First-principles data

With PBEsol, we obtain for wurtzite CdTe in P63mc (-0.5% uniaxial strain along [0001]) an average volume per atom of 34 A^3/atom. Experiment gives unstrained CdTe (F-43m) a volume of 34.01 Å³/atom (diffraction).